First-principles data

- Sr5SnSe6 in C2/m: r2SCAN+rVV10 volume per atom 30 Å^3/atom
- BiSb2Te3 in P-3m1: HSE06+D3 volume per atom 31 Å^3/atom
- Ni13Nd3B2 in P6/mmm: GGA-PBEsol volume per atom 13 Å^3/atom [measured: volume = 13.14 Å³/atom (diffraction)]
- V3CoB4 in Pmm2: r²SCAN volume per atom 9 Å^3/atom